hybrid DFT (HSE06) predicts that a W substitutional on Ba in tetragonal perovskite BaTiO3 (remark: By its imaginary polar vibration the perfect crystal would distort at 0 K, and these numbers are for the undistorted form) has a mean phonon energy ħω for hole capture at q = +3 of 75 meV.

hybrid DFT (HSE06) predicts that B1 GaN has an atomic volume of 9.3 Å³ per atom. Experimentally, GaN (P63mc) has a volume of 11.52 Å³/atom (diffraction).